Compound & Space group & Case & Method & Remark & Result & expt. \\
\hline
ZrSSe & C2/m, #12 & - & r2SCAN+D3(BJ) & - & density 4.609 g/cm³; mean distance to the nearest neighbour 2.604 Å; lattice constant a 13.65 Å; lattice constant b 3.725 Å; lattice constant c 6.451 Å; β of the conventional cell 117.3 ° & - \\
Li2CuMnBr6 & P1, #1 & - & r2SCAN+U & the magnetic order is undecided & largest atomic moment 4.45 μB; magnetisation 0.19 T; lead of parallel spins over the best other order 0.2 meV per magnetic atom & - \\
Ge2Te3Br4 & P-3m1, #164 & - & r2SCAN meta-GGA & - & holes' distance to the next band at their edge 0.66 eV; electrons' least distance to the next band, among the states near their edge 0.03 eV; holes' least distance to the next band, among the states near their edge 0.31 eV; mean electron mass within the layers in r2SCAN 0.27 mₑ & - \\
Eu2SnCl6 & Immm, #71 & - & r2SCAN+rVV10 & - & quadrupole splitting of ¹¹⁹Sn 0.02 mm/s & - \\
GaSe & P-6m2 & - & HSE06 hybrid DFT & - & volume 27 Å³ per atom & volume 24.14 Å³/atom (diffraction) \\
BaCd2 & Fd-3m, #227 & - & r2SCAN+rVV10 & - & density 6.76 g/cm³; energy above competing phases 54 meV/atom; cohesive energy 1.95 eV/atom; states at Fermi level 1.04 per eV per atom & - \\
LiFeO2 & Pmc21 & - & r2SCAN+U & - & largest atomic moment 3.72 μB; magnetisation 0.00 T; lead of parallel spins over the best other order -251 meV per magnetic atom & LiFeO2 (tetragonal, I41/amd): ordered moment 4.5 μB (for Fe, 77 K) \\
HfSeS & P3m1, #156 & nanosheet, 1-layer & PET-OMAD-S+D3(BJ) (machine-learned potential) & - & cleavage energy 0.6 J/m² & - \\
Mg2TiS4 & Cmm2, #35 & - & HSE06 hybrid DFT & - & volume 19 Å³ per atom & - \\
Mn(CN2)2 & P-3m1, #164 & - & r2SCAN+rVV10 & - & volume 11 Å³ per atom & - \\
CoTe2 & Pa-3 & (110) surface, 8.9 Å film & DFT-LDA & doubtful: it includes the strain energy of another functional's geometry & surface energy 0.8 J/m² & - \\
Ge2HF7 & R3m, #160 & - & rev-vdW-DF2 & - & density 2.83 g/cm³; energy above competing phases 84 meV/atom & - \\
Hf2SnSe5 & Pmmn, #59 & - & HSE06 hybrid DFT & - & calculated band gap 1.7 eV & - \\
K-doped SnSe (10^19.3 cm⁻³) grown at 625 °C with an anion share of 0.7 & - & - & HSE (33% exact exchange) defect energies in mass action & - & log10 of the holes per cm³ 19.46; log10 of the compensating charge per cm³ 16.45; log10 of the solubility per cm³ 18.82; supersaturation 0.107 eV & - \\
tetragonal scheelite BiVO4 & I41/a & - & r2SCAN+D4 & - & volume 13 Å³ per atom & BiVO4 (Pbcn): volume 13.51 Å³/atom (diffraction) \\
GaBr2O4(ClO2) & P2_1/m, #11 & - & r2SCAN meta-GGA & - & density 3.18 g/cm³; energy above competing phases 314 meV/atom; cohesive energy 2.62 eV/atom & - \\
Ba2CaO2I2 & I4/mmm, #139 & - & the Bethe-Salpeter equation (on r2SCAN's bands) & - & binding energy of the lowest singlet exciton by the Bethe-Salpeter equation 0.449 eV; height of the first bright exciton above the lowest singlet 374 meV; height of the lowest singlet exciton above the lowest triplet 11.6 meV & - \\
antiperovskite Mn3InN & - & double counting: fixed, kelvin: 600 & PBEsol+DMFT at 600 K with a fixed double counting, paramagnetic & - & paramagnet's gap by DMFT 0.0 eV; paramagnet's largest lasting local moment along one axis by DMFT 3.2 μB; largest instantaneous local moment along one axis by DMFT 3.43 μB & - \\
rock-salt CaTe & Fm-3m & -3% biaxial strain in the (111) plane & DFT (PBEsol) & - & bulk modulus 47 GPa & unstrained CaTe (Fm-3m): bulk modulus 42 GPa (powder) \\
ZnSiN2 & P3m1, #156 & 3 GPa & DFT (PBEsol) & - & lowest optical phonon at the zone centre (negative if imaginary) 160.7 cm⁻¹; mean lattice thermal conductivity at 300 K 68.95 W/(m K); lattice thermal conductivity across the c axis at 300 K 76.12 W/(m K); lattice thermal conductivity along the c axis at 300 K 54.62 W/(m K); mean lattice thermal conductivity at 300 K with a single isotope of each element 80.71 W/(m K) & - \\
stolzite (PbWO4) & - & - & HSE06 hybrid DFT & - & calculated band gap 4.1 eV & band gap 4.7 eV (thermoluminescence and photocurrent) \\
SnO2 & P3_221, #154 & - & DFT (PBEsol) & - & electron effective mass 0.30 electron masses & SnO2 (P42/mnm): electron mass 0.3 m_e (density-of-states) \\
alpha-CaCr2O4 & - & - & r2SCAN+rVV10 & - & density 4.30 g/cm³; energy above competing phases 21 meV/atom; cohesive energy 5.78 eV/atom & CaCr2O4 (β, Pnma): density 4.87 g/cm³ \\
RuVTe & F-43m, #216 & - & r2SCAN meta-GGA & - & density 8.40 g/cm³; cohesive energy 4.61 eV/atom; states at Fermi level 0.593 per eV per atom & - \\
(010) ordered Ga0.2Al0.8As surface & Cm, #8 & 8.0 Å slab & optB88-vdW & - & surface ionization energy 5.5 eV & - \\
NbS2Br2 & P-1, #2 & - & r2SCAN+rVV10 & - & magnetic moment 0.0 μB per atom & - \\
Cs4PTe & P-3m1 & - & DFT (PBE) & - & magnetic moment 0.0 μB per atom & - \\
Zn2Pb & Fm-3m, #225 & - & DFT (PBEsol) & - & lowest optical phonon at the zone centre (negative if imaginary) 97.63 cm⁻¹ & - \\
SrGaSnH & P3m1, #156 & (0001) in-plane biaxial strain of -0.8% & PBE+D3(BJ) & - & volume 22 Å³ per atom & unstrained SrGaSnH (P3m1): volume 22.59 Å³/atom (diffraction) \\
NbOF3 & Fmmm & - & r2SCAN with spin-orbit coupling & - & spin splitting at the valence edge in r2SCAN 0.000 meV; Rashba coefficient of the valence edge in r2SCAN 0.00 eV Å; spin splitting at the conduction edge in r2SCAN 0.000 meV; Rashba coefficient of the conduction edge in r2SCAN 0.00 eV Å; valley splitting of the valence edge in r2SCAN 0.000 meV & - \\
YInO3 & R-3, #148 & - & HSE06 hybrid DFT & - & calculated least direct gap 4.97 eV; density 6.16 g/cm³; energy above competing phases 56 meV/atom & - \\
Mg2CdHg3S6 & Cm, #8 & - & PBEsol+D3(BJ) & - & hole mass (harmonic mean over directions) 0.206 m_e & - \\